formula & space group & system & method & remark & result & experiment \\
\hline
BaSe2S & P-421m & - & hybrid DFT (HSE06) & - & calculated minimum vertical gap between the valence and conduction bands 2.00 eV & - \\
CuHg2AlS4 & I-4 & for T = 300 K & DFT (r2SCAN) & - & cubic-to-harmonic force ratio in percent at classical thermal displacements 24; percentage contribution of four-phonon processes to the scattering of heat-carrying phonons 37; wave-like tunneling share of κL in percent 13 & - \\
ZnPbHg6Se8 & Pm & - & DFT-PBEsol & - & mean atomic volume 29.1 Å³ per atom & - \\
Ho2Sb5 & P21/m & - & r²SCAN+rVV10 & - & mean atomic volume 27.8 Å³ per atom & volume = 27.37 Å³/atom (diffraction) \\
Ti3VO8 & C222 & -1.5% equibiaxial strain in (100) & PET-OMat-S (machine-learned potential) & - & mean atomic volume 11.5 Å³ per atom & - \\
Co8NiGe & Cmmm & - & DFT (r2SCAN) & - & largest atomic magnetic moment 1.97 Bohr magnetons; magnetic polarization J 1.53 T; absolute value of the spin polarization at EF 56 %; energy advantage of parallel spin alignment over the best alternative arrangement 7 meV per magnetic atom & - \\
Y3O2(SeO3)2Cl & Pnma & - & DFT (r2SCAN) & - & energy above the convex hull 0.0 meV/atom; cohesive energy 5.55 eV/atom; D_calc 4.40 g/cc & - \\
LiRh(SO4)2 & C2/m & - & r²SCAN shifted to the HSE06 gap & - & direct absorption edge (α = 1 μm⁻¹) 3.78 eV; calculated energy difference ΔE (absorption onset minus band gap) 0.41 eV; direct absorption edge (α = 10 μm⁻¹) 4.96 eV; linear absorption coefficient (direct transitions, 589 nm) 0.00 per μm; limiting efficiency of a 0.5-micrometre-thick solar cell based on the direct absorption spectrum 0.5 % & - \\
Cu in an interfacial interstitial site of the Ge-on-Si0.25Ge0.75(001) heterostructure & - & incorporated dose: 0.79x10^14 at/cm2 & DFT (r2SCAN) & another sort of site lies lower; the alloy is an ordered stand-in & impurity segregation energy (interface minus bulk Si0.25Ge0.75) 0.02 eV; dopant segregation energy (interface minus Ge bulk) -0.13 eV & - \\
Hf5WZn2 & I4/mmm & - & MS-B86bl & - & mean atomic volume 18.8 Å³ per atom & - \\
Y2CuAl7 & P4mm & - & DFT (LDA) & - & DOS within ~0.4 eV of EF 0.381 states/eV per atom & - \\
CuV2S4 & Fd-3m & (111)-oriented surface, terminated by a half layer of V over Cu & DFT (r2SCAN) & - & surface energy γ 0.81 J/m² & - \\
FePdMg2N & P4/mmm & - & hybrid DFT (HSE06) & doubtful: it includes the strain energy of another functional's geometry & formation energy from the elements -0.41 eV/atom & - \\
wurtzite CdTe & P63mc & Te-site Sb & r²SCAN+rVV10, against HSE06's band edges & - & acceptor ionization energy 0.50 eV; depth of the deepest CTL from the closest band edge 0.50 eV & - \\
BaSrCu2O4 & Amm2 & (110) surface, ending in BaSrCu2O4 over BaSrCu2O4 & DFT (r2SCAN) & - & atom-projected moment m of the Cu atoms closest to the surface 0.15 Bohr magnetons & - \\
LaYS3 & Pnma & for T = 600 K & r²SCAN+rVV10 & - & a-axis lattice thermal conductivity of a single 100 nm grain 0.75 W m⁻¹ K⁻¹; b-axis lattice thermal conductivity of a single 100 nm grain 0.71 W m⁻¹ K⁻¹; κL along c in a single 100 nm grain 0.64 W m⁻¹ K⁻¹ & - \\
Ge4Se3S & Pmn21 & (110)-oriented surface, terminated by Se over Ge, from the bulk band edges & hybrid DFT (HSE06) & - & CBM depth below vacuum 3.74 eV & - \\
Cs2Mo3O9(SeO3) & P63 & at 600 K & DFT (r2SCAN) & - & lattice thermal conductivity 0.83 W m⁻¹ K⁻¹; κL (isotopically pure) 0.84 W m⁻¹ K⁻¹; lattice thermal conductivity at a crystallite size of 100 nm 0.81 W m⁻¹ K⁻¹; phonon thermal diffusivity Dph 0.35 mm²/s; isochoric volumetric heat capacity 2.34 MJ/(m³ K); heat-capacity-weighted mean anharmonic linewidth relative to frequency (%) 5.8 & - \\
LaRuSi & P4/nmm & - & DFT (r2SCAN) & - & D_calc 6.86 g/cc; decomposition energy ΔEd (compound minus competing phases) -32 meV/atom; cohesive energy 5.81 eV/atom; DOS at EF 0.73 per eV per atom & - \\
FeTiTe & F-43m & - & DFT (r2SCAN) & - & mean Bader charge on iron atoms -0.65 e; mean Bader charge on titanium atoms 1.29 e; mean Bader charge on tellurium atoms -0.64 e & - \\
Sc6MnGa5 & Immm & - & DFT (r2SCAN) & - & Vzz(Mn) 3.54 ×10²¹ V/m²; EFG asymmetry parameter η at the Mn site 0.20; absolute value of eQV_zz/h at the manganese nucleus 28.2 MHz; highest nuclear quadrupole resonance frequency of manganese 8.40 MHz & - \\
Ni2Pt3 & I4/mmm & - & DFT (r2SCAN) & - & bulk modulus B 240 GPa & - \\
trigonal MgCl2(0001) on a hexagonal LiO(0001) substrate & - & - & r²SCAN+rVV10 with HSE06 band edges & - & valence-band edge of the film above that of the substrate -4.90 eV; conduction-band edge of the film above that of the substrate -2.26 eV & - \\
melt-quenched amorphous SiO2–ZrO2 (76 mol% SiO2, 24 mol% ZrO2) & - & - & r²SCAN+rVV10 & a learned potential made the glass; the cells have voids & Cahill–Pohl κ_min at 300 K 0.94 W m⁻¹ K⁻¹; κ_min (Cahill-Pohl, high-T limit) 1.0 W m⁻¹ K⁻¹; longitudinal acoustic velocity 5.22 km s⁻¹; shear-wave velocity VS 3.03 km s⁻¹ & - \\